Calculated properties

When Mn2AlB2 (P4/mbm) is calculated with r2SCAN meta-GGA, the bulk modulus B_0 is 243 GPa.
We ran r2SCAN meta-GGA on Na2ZnSiS2Se2 (Fmm2) and found that its conduction-band effective mass is 0.25 m₀.
When ZrNiRhCu (Pmmm) is calculated with r2SCAN meta-GGA, the electronic density of states at the Fermi level N(E_F) is 0.22 per eV per atom.
We ran r2SCAN meta-GGA on BaGa2Sn3 (P6/mmm) and found that its real permittivity ε′ at 633 nm is -23 and its imaginary part of the dielectric function at 633 nm is 20.
When RbAgAl2Cl8 (P-3) is calculated with HSE06 hybrid DFT, the computed minimum direct band gap is 5.45 eV and the computed band gap with SOC is 5.31 eV.
We ran r2SCAN meta-GGA on MnScGaS4 (Pnma) (for T = 300 K) and found that its lattice contribution to the thermal conductivity along a within one grain of size 100 nm is 1.6 W m-1 K-1, its b-axis κ_ph within one 100 nm crystallite is 2.1 W m-1 K-1 and its phonon thermal conductivity in the c direction inside one 100 nm grain is 2.3 W m-1 K-1.
We ran r2SCAN+rVV10 on BiP (C2/m) and found that its Fermi-level DOS projected onto Bi 6s orbitals (per eV per Bi atom) is 0.025, its Fermi-level DOS projected onto Bi 6p orbitals (per eV per Bi atom) is 0.33 and its Fermi-level DOS projected onto P 3p orbitals (per eV per P atom) is 0.052.
When the 121Sb Mössbauer spectrum of RhGeSb (P21/c) is calculated with r2SCAN meta-GGA, the Sb isomer shift relative to InSb is -0.74 mm/s, the quadrupolar coupling constant at the Sb nucleus is 4.75 mm/s, the V_zz(Sb) is -10.8 ×10²¹ V/m² and the EFG asymmetry parameter η at the Sb site is 0.62.
When ZnSO4 (F-43m) is calculated with HSE06 hybrid DFT, the volume is 19.8 Å³ per atom. In experiments on ZnSO4 (Pnma), the volume is 11.48 Å³/atom (diffraction).
We ran r2SCAN meta-GGA on In3P2Sb (I-4m2) and found that its lowest q = 0 optical phonon frequency ν_opt (minus sign if imaginary) is 46.18 cm-1, its mean κ_lat (T = 300 K) is 15.71 W m-1 K-1, its κ_ph(300 K) perpendicular to the c axis is 17.95 W m-1 K-1 and its isotopically pure lattice thermal conductivity κ_pure at room temperature, averaged over x, y and z is 15.80 W m-1 K-1.
When MgGeN2 (R-3m) is calculated with HSE06 hybrid DFT, the computed energy band gap is 3.87 eV. In experiments on MgGeN2 (Pna21), the band gap is 4.28 eV (film, optical transmittance).
When β-Al0.25In0.25Ga1.5O3/β-(AlxIn1−x)2O3 (x = 0.75) on β-Al0.25In0.25Ga1.5O3(−201) is calculated with a dielectric-dependent hybrid+SOC (remark: this method failed a lab check: barrier for holes), the valence band lineup (β-Al0.25In0.25Ga1.5O3 measured from β-Al1.5In0.5O3) is 0.216 eV.
When La3PdO6 (R-3) is calculated with r2SCAN shifted to the HSE06 gap, the refractive index n (λ → ∞) is 2.22, the optical permittivity ε_opt is 4.95, the refractive index n (λ = 589 nm) is 2.33, the zero-frequency electronic birefringence Δn(0) is 0.145, the Δn(589 nm) is 0.184 and the direct-transition absorption onset at α = 1 × 10⁴ cm⁻¹ is 2.72 eV.
When NiAsO3 (P1) is calculated with r2SCAN+U, the elastic stiffness constant C11 is 180 GPa, the elastic stiffness constant C12 is 76.3 GPa, the elastic stiffness constant C13 is 100 GPa, the elastic stiffness constant C22 is 136 GPa, the elastic stiffness constant C23 is 61.5 GPa and the elastic stiffness constant C33 is 193 GPa.
When the NiBr2(0001)/Se(10-10) heterojunction is calculated with r2SCAN+rVV10 with HSE06 band edges, the valence band lineup (NiBr2 measured from Se) is -1.79 eV and the conduction band lineup (NiBr2 measured from Se) is -0.08 eV.
We ran DD-RSH-CAM on a Te vacancy in Li8N2Te (I41md) and found that its double donor level (+2/+1) above E_v is 1.32 eV, its double donor level (+2/+1) below E_c is 2.66 eV, its donor level (+1/0) above E_v is 1.96 eV and its donor ionization energy (+1/0) is 2.02 eV.
When HfI4 (C2/c) is calculated with r2SCAN+rVV10, the electron effective mass along [10−1] is 1.3 m₀, the electron effective mass along a direction 7° from [101] is 2.2 m₀ and the electron mass parallel to the b-axis is 3.5 m₀.
We ran r2SCAN meta-GGA on Ti6ZnSn (P-6m2) and found that its V_zz(Zn) is 1.24 ×10²¹ V/m², its EFG asymmetry parameter η at the Zn site is 0.00, its magnitude of the Zn quadrupole coupling constant is 3.66 MHz, its highest nuclear quadrupole resonance frequency of zinc is 1.10 MHz, its V_zz(Sn) is 0.80 ×10²¹ V/m² and its EFG asymmetry parameter η at the Sn site is 0.00.
When Tl2AlCr2Te6 (C2/m) is calculated with r2SCAN+rVV10, the plasma frequency ω_p is 2.09 eV, the root-mean-square Fermi velocity is 3.90 ×10⁵ m/s, the ρ_0λ product is 47.1 ×10⁻¹⁶ Ω m², the plasma frequency along the direction where it is lowest is 1.95 eV, the largest intraband plasma frequency is 2.25 eV and the ρ_0λ along the best axis is 39.2 ×10⁻¹⁶ Ω m².
When a N-for-S substitution in ordered Cd0.5Zn0.5S (Pna21) (Wyckoff position 4a (0.07, 0.61, 0.64)) is calculated with r2SCAN with HSE06 band edges (remark: further charges may be stable), the ZPL of the conduction-band-to-defect transition (initial charge state 0) is 1.96 eV, the relaxation energy E_rel (electron capture, initial charge 0) is 0.24 eV, the average phonon energy for electron capture in charge state 0 is 35 meV, the lower bound on the electron–phonon coupling strength (Huang–Rhys S) for electron capture at defect charge 0 is 6.9, the classical energy barrier to non-radiative electron capture by the defect in charge state 0 is 3.12 eV and the PL peak position for radiative electron capture by the 0 charge state is 1.72 eV.
When CrMn6Co5 (Cmmm) is calculated with r2SCAN meta-GGA, the number of electrons in occupied 3d states per Cr atom is 5.0, the centre of gravity of the occupied Cr 3d states with respect to the Fermi energy is -2.53 eV, the number of electrons in occupied 3d states per Mn atom is 5.8, the centre of gravity of the occupied Mn 3d states with respect to the Fermi energy is -2.14 eV, the number of electrons in occupied 3d states per Co atom is 7.9 and the centre of gravity of the occupied Co 3d states with respect to the Fermi energy is -1.76 eV.
When a Te vacancy in BaCa5Te6 (C2/m) (8j, frac. coords. 0.24 0.33 0.74) is calculated with r2SCAN+rVV10 with HSE06 band edges (remark: further charges may be stable), the emission FWHM at room temperature for hole capture in charge state +1 is 0.42 eV.
We ran HSE06 hybrid DFT on PbMg2Se2Te (Immm) and found that its volume is 25.7 Å³ per atom.
We ran DFT (PBEsol) on Cd substituting for Zn in Pd8AuZn2 (Immm) (1 in 6) and found that its lattice parameter a is 4.080 Å, its lattice constant b is 6.849 Å, its c lattice constant is 11.91 Å, its doped-site bond distance d_avg, averaged over the 10 nearest neighbours is 2.699 Å and its relative change in mean atomic volume is 1.294 %.